Calculated properties

crystal	symmetry	case	method	remark	result	measured
Ca2Ag intermetallic	Pnma, No. 62	-	r2SCAN+rVV10	-	E_f -0.18 eV/atom	-
Zn4Se3O	P-43m, No. 215	-	DFT-PBE	-	volume 20.2 Å³/atom	-
barium zirconium titanium oxide (Ba2ZrTiO6)	P4/mmm, No. 123	-3% uniaxial strain along [110]	DFT-r2SCAN	-	calculated E_g 2.62 eV	unstrained Ba2ZrTiO6 (alloy, Pm-3m): band gap = 3.3 eV (diffuse reflectance)
strontium lead molybdenum oxide (Sr2PbMoO6)	R3, No. 146	-	DFT-r2SCAN	-	volume 15.3 Å³/atom	-
rhombohedral GeTe	-	-	DFT-r2SCAN	-	E_f -0.03 eV/atom	formation enthalpy = -49.5 kJ/mol (powder, 298 K)
Pd3La3TlGa2 intermetallic	P3, No. 143	on the lattice of Mg3La3TlGa2	DFT-r2SCAN	-	DOS within ~0.2 eV of E_F 0.897 states/eV per atom	-
Ti2CSn MAX phase	-	-2% uniaxial strain along [0001]	PW91	-	DOS within ~0.2 eV of E_F 0.442 states/eV per atom	-
MS2-LiB	-	-	DFT-r2SCAN	-	volumetric mass density 1.29 g/cc; energy relative to competing phases 41 meV per atom; cohesive energy 4.08 eV/atom; density of states at the Fermi level 0.15 per eV per atom	-
lithium zinc nitride (LiZnN)	F-43m, No. 216	-	DFT-HSE06	-	E_f -0.30 eV/atom	formation enthalpy = -137 kJ/mol (powder, high-temperature oxide melt drop solution calorimetry)
potassium uranium osmium oxide (KUOsO6)	F-43m, No. 216	-	DFT-r2SCAN	-	μ_0M_s 0.00 T; magnetic energy difference ΔE = E_other − E_FM (lowest-energy other order) -112.6 meV per magnetic atom	-
barium titanium fluoride (BaTiF6)	R-3m, No. 166	-	DFT-HSE06	-	calculated minimum direct band gap 6.84 eV	-
NaHg2	Fd-3m	-	DFT (LDA)	without LO-TO splitting	highest phonon wavenumber at q = 0 (without LO–TO splitting) 154 1/cm	-
ThTeBr2	Cmc2_1, No. 36	-	r2SCAN+rVV10	-	volume 32.5 Å³/atom	-
SnPb2S2Se	I4/mmm	-	DFT-PBEsol	-	wavenumber of the lowest-lying optical phonon at the Brillouin zone centre (negative if imaginary) 32.88 1/cm	-
Na2OsSbO6	P21/c	-	DFT-r2SCAN	-	highest magnetic moment on any atom 1.11 Bohr magnetons; μ_0M_s 0.00 T; magnetic energy difference ΔE = E_other − E_FM (lowest-energy other order) -293 meV per magnetic atom	-
TaAgCuAl intermetallic	P4mm, No. 99	-	DFT-PBEsol	without LO-TO splitting	highest phonon wavenumber at q = 0 (without LO–TO splitting) 324 1/cm	-